First-principles data

monoclinic Li$_{2}$MgNpS$_{4}$ in P2/m, #10
functional: r2SCAN
electron density of states mass: 17 m_e
effective density of conduction states at 300 K: 1.8e+21 per cm³
distance to the next conduction band of its spin: 0.00 eV
hole mass: 2.5 m_e
hole density of states mass: 4.2 m_e
effective density of valence states at 300 K: 2.1e+20 per cm³

monoclinic NiTa$_{2}$Se$_{6}$ in C2/m, #12, 0.5 GPa
functional: HSE06
density of states within about 0.2 eV of the Fermi level: 0.142 states/eV per atom

tetragonal Hf$_{3}$MnRu$_{4}$ in P4/mmm, #123
functional: r2SCAN
formation energy: -0.65 eV/atom

tetragonal CuPO$_{4}$ in I$\bar{4}$, #82
functional: mTASK
computed band gap: 0.61 eV

spinel CdSc$_{2}$Se$_{4}$, native Se interstitial
functional: r²SCAN+rVV10 with HSE06 band edges
unpaired electrons (charge +1): 1
unpaired electrons (charge 0): 0.00

cubic FeNiIrGa in F$\bar{4}$3m, #216
functional: r2SCAN
remark: elastically unstable
elastic constant (C11): 137 GPa
elastic constant (C12): 248 GPa
elastic constant (C44): 109 GPa

NiAs-type beryllium telluride in P6$_{3}$/mmc, #194
functional: r2SCAN
colour CIELAB (L*): 79
colour CIELAB (a*): -11
colour CIELAB (b*): 11
colour CIELAB (C*): 15

monoclinic ScHfAu$_{4}$ in C2/m, #12, strained +1.5% in shear between [001] and [010]
functional: r²SCAN-L
computed band gap: 0.00 eV

Al2O3, Mg migration by the interstitial mechanism, θ-phase, charge +2
functional: CCSD(T) embedded in RPA+
remark: this method missed its lab check
migration barrier (along [0 1 0]): 0.52 eV

orthorhombic Cs$_{2}$LiInP$_{2}$ in Ibam, #72
functional: r²SCAN+rVV10
hole mass (along a): 0.57 m_e
hole mass (along c): 0.89 m_e
hole mass (along b): 5.2 m_e

Cs2CeBr4Cl2 in C2/m
functional: r²SCAN+rVV10
hole mass (along b): 1.3 m_e
hole mass (at 5° from c): 4.7 m_e
hole mass (at 5° from the normal to the bc plane): 24 m_e

tetragonal Ag$_{2}$SbO$_{4}$ in P4$_{1}$22, #91
functional: r²SCAN shifted to the HSE06 gap
refractive index at 589 nm (across c): 2.16
refractive index at 589 nm (along c): 4.18

monoclinic AgMgP$_{2}$O$_{7}$ in C2, #5, at T = 300 K
functional: r2SCAN
median free path (heat carriers): 13 nm
median speed (heat carriers): 3.2 km/s
median lifetime (heat carriers): 4.3 ps

rhombohedral CsLiO$_{8}$BrCl in R3m, #160
functional: r2SCAN
volume: 15.5 Å³/atom

tetragonal terbium oxytelluride (Tb$_{2}$O$_{2}$Te) in I4/mmm, #139, conduction electrons
functional: HSE06
Seebeck coefficient at 300 K (doping 1e+18 per cm³): -628 μV/K
Seebeck coefficient at 300 K (doping 1e+19 per cm³): -430 μV/K
Seebeck coefficient at 300 K (doping 1e+20 per cm³): -232 μV/K
Seebeck coefficient at 300 K (doping 1e+21 per cm³): -52 μV/K

monoclinic TlGaAlI$_{3}$ in P2$_{1}$/m, #11
functional: r²SCAN+rVV10
density: 5.53 g/cm³
energy above competing phases: 269 meV/atom
cohesive energy: 2.57 eV/atom

rhombohedral monocalcium aluminate (CaAl$_{2}$O$_{4}$) in R$\bar{3}$m, #166
functional: r2SCAN
volume: 11.2 Å³/atom
experiment: CaAl2O4 (P21/c): volume 12.73 Å³/atom (diffraction)

orthorhombic Sr$_{3}$Ge$_{5}$ in Fdd2, #43
functional: r2SCAN
nearest neighbours (Ge–Ge): 2.49 Å
nearest neighbours (Sr–Ge): 3.28 Å

cubic potassium chlorate (KClO$_{3}$) in I$\bar{4}$3m, #217
functional: r2SCAN
formation energy: -0.84 eV/atom
experiment: KClO3 (P21/m): formation enthalpy -397.73 kJ/mol, or -0.82444 eV/atom (298.15 K)

tetragonal Ba$_{2}$RuPbS$_{6}$ in P4/mmm, #123, 1 GPa
functional: HSE06
remark: doubtful
spin polarisation near the Fermi level: -48.54 %

orthorhombic TaSi in Pnma, #62
functional: PBEsol
lowest optical phonon at the zone centre (negative if imaginary): 99.59 cm⁻¹

TlSe-type In$_{0.5}$Ga$_{0.5}$Te
functional: PBEsol
remark: doubtful
lowest optical phonon at the zone centre (negative if imaginary): -41.30 cm⁻¹

orthorhombic MgNiGa$_{2}$ in Cmcm, #63
functional: r2SCAN
plasma frequency: 5.86 eV
rms Fermi velocity: 7.83 ×10⁵ m/s
resistivity times mean free path: 11.8 ×10⁻¹⁶ Ω m²
lowest plasma frequency: 4.50 eV
highest plasma frequency: 6.54 eV
resistivity times mean free path along best axis: 9.77 ×10⁻¹⁶ Ω m²

orthorhombic AgNiF$_{3}$ in Pnma, #62
functional: r²SCAN+U
energy above hull: 0.0 meV/atom
density: 6.11 g/cm³

rhombohedral KNi(CO$_{3}$)$_{2}$ in R$\bar{3}$, #148
functional: HSE06
computed gap of one spin: 5.46 eV

orthorhombic Tb$_{3}$Ag$_{3}$Ga$_{8}$ in Immm, #71
functional: r2SCAN
resistivity times mean free path along worst axis: 48.9 ×10⁻¹⁶ Ω m²

trigonal MgBe$_{2}$N$_{2}$ in P$\bar{3}$m1, #164, at T = 600 K
functional: r2SCAN
lattice thermal conductivity (a): 21 W/(m K)
lattice thermal conductivity (b): 21 W/(m K)
lattice thermal conductivity (c): 12 W/(m K)

monoclinic ordered In$_{0.5}$Ga$_{0.5}$Bi in C2/m, #12, +1.6% equibiaxial strain in (001)
functional: PET-MAD-S 1.6 (machine-learned potential)
energy relative to the unstrained cell: 2.276 meV/atom
mean in-plane stress, positive in tension: 0.762 GPa

monoclinic In$_{2}$Al$_{2}$N$_{3}$Sb in Pm, #6, O-on-N substitution (site 3 of 6), 1 of 12 replaced
functional: MACE-MPA-0 (machine-learned potential)
substitution energy: -2.63 eV

orthorhombic lithium zinc germanate (Li$_{2}$ZnGeO$_{4}$) in Pmn2$_{1}$, #31, at T = 600 K
functional: r2SCAN
median free path (heat carriers): 29 nm
median speed (heat carriers): 3.0 km/s
median lifetime (heat carriers): 9.1 ps

InTeS in P21/c, (010) surface, ending in InTe over 2 S, from the bulk band edges
functional: HSE06
surface ionization energy: 5.05 eV

orthorhombic CoNiPt$_{14}$ in Amm2, #38
functional: r2SCAN
site moments (Co): 2.36 μB
site moments (Ni): 1.16 μB